Computed values

When Ca$_2$Zn$_{15}$Al$_2$ in No. 166 is calculated with DFT-r2SCAN, the 400–700 nm absorption cross section per volume of a sphere in water in the small-particle limit is 7.6 μm²/μm³ and the 700–1350 nm absorption cross section per volume of a sphere in water in the small-particle limit is 3.3 μm²/μm³. Measurements on Bi2Te3 (R-3m) find a cohesive energy of 2.34 eV per atom (heats of formation) and a formation enthalpy of -77.4 kJ/mol (298 K). Measurements on Bi2Te3 (tetradymite, R-3m) find a density of 7.73 g/cm³. We ran r2SCAN+rVV10 on Bi$_2$Te$_3$ in No. 42 and found that its distance to the convex hull is 16 meV per atom, its cohesive energy E$_c$ is 2.77 eV per atom, its theoretical density is 7.41 g/cm^3 and its heat of formation with spin-orbit effects included is -0.173 eV per atom. When Mg5VCl12 in C2/m is calculated with r2SCAN+U+rVV10, the electron effective mass along the a axis is 24 m₀. We ran DFT-r2SCAN on SrBO$_3$ in No. 1 (remark: doubtful) and found that its hole eff. mass (directional harmonic avg.) is 3.185 m₀. When orthorhombic Ba2SiO4 in Pnma is calculated with DFT-HSE06, the theoretical band-gap energy is 6.48 eV. When NiCrTe$_2$ in No. 14 is calculated with r2SCAN+rVV10, the nearest-neighbour Ni–Te distance is 2.49 Å and the nearest-neighbour Ni–Cr distance is 2.65 Å. We ran r2SCAN+rVV10 on LuLaC2 in R-3m and found that its ΔE$_f$ is 0.03 eV per atom. We ran MACE-MPA-0 (machine-learned potential) on Ca$_4$Zr$_3$PbO$_{12}$ in No. 229 and found that its lowest ω$_{opt}$(Γ) (< 0 if imaginary) is -228.4 cm⁻¹. We ran DFT-r2SCAN on the 99Ru Mössbauer spectrum of LaRuRhB$_2$ in No. 22 and found that its isomer shift (IS) at the Ru site relative to Ru metal is 0.05 mm/s, its nuclear quadrupole coupling constant of ruthenium is 0.92 mm/s, its V$_{zz}$ at the Ru nucleus is 11.9 ×10²¹ V/m² and its asymmetry parameter of the electric field gradient at Ru is 0.08. We ran DFT-r2SCAN on LaAg$_2$IrO$_6$ in No. 14 and found that its N(E$_F$) including spin-orbit coupling is 0.43 per eV per atom. As measured, GeI2 (P-3m1) has a band gap of 2.59 eV (optical measurement). When 1T-GeI$_2$ is calculated with HSE06+D3, the theoretical band-gap energy is 2.49 eV. When RbDySnCl$_6$ in No. 149 is calculated with DFT-HSE06 (remark: 4f levels left out), the theoretical minimum direct band gap is 4.84 eV, the theoretical energy gap including spin-orbit interaction is 4.59 eV and the theoretical lowest direct bandgap including spin-orbit interaction is 4.60 eV. When Hf$_3$Rh$_6$Zn$_2$Ga in No. 71 (at p = 5 GPa) is calculated with PET-OMAD-S (machine-learned potential), the volume per atom is 14.5 Å3/atom. We ran r2SCAN+rVV10 with HSE06 band edges on β-MoTe$_2$(001)/cubic ZnTe(100), fit 2 (remark: this method failed a lab check: a barrier's change between two metals on one substrate) and found that its Schottky barrier to the conduction band is 2.09 eV and its Schottky barrier to the valence band is -0.0543 eV. When Ni$_4$AgIn in No. 216 is calculated with DFT-r2SCAN, the B$_0$ is 161 GPa. When the tin–tellurium complex ($\mathrm{Sn_{Ga}}$–$\mathrm{Te_{As}}$) in GaAs is calculated with DFT-HSE06, the metastable charge-state transition level (2+/1+) referenced to the VBM is 1.32 eV, the metastable charge-state transition level (2+/1+) under the CBM is 0.03 eV, the metastable charge-state transition level (1+/0) referenced to the VBM is 0.96 eV and the metastable charge-state transition level (1+/0) under the CBM is 0.39 eV.